SCAN predicts that CaFe<sub>2</sub>Si<sub>2</sub> (space group I4/mmm, #139) (at 2 GPa) has a magnetic moment of 0.79 Bohr magnetons per atom.

r2SCAN+rVV10 predicts that Rb<sub>4</sub>TlSbCl<sub>12</sub> (space group P4/mmm, #123) has a main component V<sub>zz</sub> of the EFG tensor at Rb of -1.06 ×10²¹ V/m², a Rb quadrupolar asymmetry parameter η<sub>Q</sub> of 0.16, an absolute value of the nuclear quadrupole coupling constant of rubidium of 3.42 MHz, a highest zero-field quadrupole resonance frequency of the Rb nuclei of 1.72 MHz, a main component V<sub>zz</sub> of the EFG tensor at Tl of 3.45 ×10²¹ V/m² and a Tl quadrupolar asymmetry parameter η<sub>Q</sub> of 0.00.

r2SCAN+rVV10 with HSE06 band edges predicts that substitutional nitrogen on the sulfur site in Sr<sub>5</sub>SeS<sub>4</sub> (space group C2/m, #12) (Wyckoff position 4i (0.2, 0, 0.3)) (remark: further charges may be stable) has a zero-phonon line for hole capture in charge state -1 of 1.65 eV, a relaxation energy for hole capture in charge state -1 of 0.73 eV, an average phonon energy for hole capture in charge state -1 of 21 meV, a lower bound on the Huang–Rhys factor S for hole capture in charge state -1 of 34.9, a crossing-point barrier for nonradiative multiphonon hole capture by the center in charge state -1 of 0.29 eV and an emission peak energy for radiative hole capture in charge state -1 of 0.92 eV.

r2SCAN gives Ti<sub>4</sub>Rh<sub>4</sub>Pt<sub>5</sub> (space group I4/m, #87) a 450 nm reflectance of 63 %, a 550 nm reflectance of 59 %, a 633 nm reflectance of 59 % and a 650 nm reflectance of 59 %.

r2SCAN gives SnV<sub>4</sub>O<sub>12</sub> (space group C2, #5) a calculated a<sub>V</sub> (lowest direct gap) of 1.08 eV and a bulk modulus of 44.0 GPa.

r2SCAN+rVV10 shifted to the HSE06 gap predicts that NaRaPS<sub>4</sub> (space group P2<sub>1</sub>/m, #11) has a long-wavelength limit of the optical refractive index n<sub>∞</sub> of 2.02, a high-frequency relative permittivity of 4.07, a refractive index n (λ = 589 nm) of 2.08, a birefringence in the long-wavelength limit of 0.048, a double refraction for 589 nm light of 0.055 and an Abbe number V<sub>d</sub> of 23.

perturbation theory (r2SCAN+U) predicts that Ag3Cu8AuO6 (space group C2/m) has an electronic relative permittivity ε<sub>el</sub> provided to AMSET of 6.9.

r2SCAN gives Nb6FePd (space group I4/mmm) a mean Bader effective charge Q<sub>B</sub> of Nb of 0.31 e, a mean Bader effective charge Q<sub>B</sub> of Fe of -0.57 e and a mean Bader effective charge Q<sub>B</sub> of Pd of -1.31 e.

r2SCAN+D3(BJ) gives SbO2At (space group Cmcm) a volume of 20.2 Å³/atom.

LDA gives MoPt<sub>2</sub> (space group Fd-3m, #227) a volume of 15.5 Å³/atom. Measurements on MoPt2 (Immm) find a volume of 15.06 Å³/atom (diffraction).

r2SCAN gives Ga<sub>2</sub>CO (space group R-3m, #166) a ΔH<sub>f</sub> of -0.48 eV/atom.

PBEsol+SOC predicts that InGa2AlP4 (space group P3m1) has a calculated bandgap energy of 0.96 eV.

r2SCAN predicts that NbV<sub>2</sub>Al (space group Fm-3m, #225) (remark: without LO-TO splitting) has a highest Γ-point phonon frequency of 335 cm⁻¹.

r2SCAN gives KCuFeS<sub>2</sub> (space group I-4m2, #119) an absolute value of the nuclear quadrupole coupling constant of sulfur of 5.15 MHz and a highest zero-field quadrupole resonance frequency of the S nuclei of 2.60 MHz.

DD-r2SCANH gives Ca<sub>3</sub>SbBr<sub>3</sub> (space group Pm-3m, #221) a calculated lowest direct bandgap of 3.071 eV.

a fit to the RPA's screening (on r2SCAN's bands) predicts that HgZn<sub>2</sub>Te<sub>3</sub> (space group Cc, #9) has a screening parameter μ of 1.15 Å⁻¹.

r2SCAN gives TlSmMo<sub>2</sub>O<sub>8</sub> (space group Pbcn, #60) a number of electrons in occupied 6s states per Tl atom of 1.9, a DOS-weighted average of E − E<sub>VBM</sub> over occupied Tl 6s states of -1.95 eV, a number of electrons in occupied 6p states per Tl atom of 0.4, a DOS-weighted average of E − E<sub>VBM</sub> over occupied Tl 6p states of -2.78 eV, a number of electrons in occupied 5d states per Sm atom of 1.1 and a DOS-weighted average of E − E<sub>VBM</sub> over occupied Sm 5d states of -3.17 eV.

r2SCAN+rVV10 with HSE06 band edges gives a mercury vacancy defect in Hg<sub>3</sub>CdS<sub>4</sub> (space group Pmn2<sub>1</sub>, #31) (2a position with (x, y, z) = (0, 0.17, 0)) (remark: further charges may be stable) a 0–0 transition energy for electron capture starting from charge state +1 of 0.64 eV, a Franck–Condon relaxation energy on electron trapping by the +1 charge state of 0.58 eV, an average phonon energy ⟨ħω⟩ for electron trapping at a defect of charge +1 of 33 meV and a classical energy barrier to non-radiative electron capture by the defect in charge state +1 of 0.00 eV.

r2SCAN predicts that Hf<sub>3</sub>V<sub>8</sub>Mo (space group R3m, #160) has an intraband plasma frequency of 2.47 eV, a root-mean-square Fermi velocity of 1.66 ×10⁵ m/s, a ρ<sub>0</sub> × λ of 16.0 ×10⁻¹⁶ Ω m², a minimum plasma frequency of 2.21 eV, a largest principal plasma frequency of 2.60 eV and a ρ<sub>0λ</sub> along the best axis of 15.0 ×10⁻¹⁶ Ω m².

r2SCAN gives Tl<sub>2</sub>BaMo<sub>2</sub>O<sub>8</sub> (space group R-3m, #166) a modulus of elasticity in shear of 8.0 GPa, a Young's modulus of 22.5 GPa, a Poisson ratio of 0.41, a volumetric mass density of 6.15 g/cm3, a bulk modulus of 41.2 GPa and an A<sub>U</sub> of 3.4.

r2SCAN+rVV10 with HSE06 band edges gives a film of orthorhombic GeSe(100) on orthorhombic Ag2BaSnSe4(001) a VBO (film relative to the substrate) of -0.248 eV and a CBO (film relative to the substrate) of 0.211 eV.

r2SCAN+rVV10 gives Na<sub>2</sub>HgOBr<sub>2</sub> (space group Cmcm, #63) an absolute value of the nuclear quadrupole coupling constant of oxygen of 7.74 MHz, a highest zero-field quadrupole resonance frequency of the O nuclei of 2.27 MHz, a main component V<sub>zz</sub> of the EFG tensor at Br of -4.02 ×10²¹ V/m², a Br quadrupolar asymmetry parameter η<sub>Q</sub> of 0.20, an absolute value of the nuclear quadrupole coupling constant of bromine of 30.0 MHz and a highest zero-field quadrupole resonance frequency of the Br nuclei of 15.1 MHz.

HSE06 predicts that CaAg<sub>2</sub>SiS<sub>4</sub> (space group I-42m, #121) has a calculated lowest direct bandgap of 3.166 eV.

r2SCAN+U predicts that CaCd2NpO6 (space group R3) has a site-projected magnetic moment of Np of 1.08 Bohr magnetons.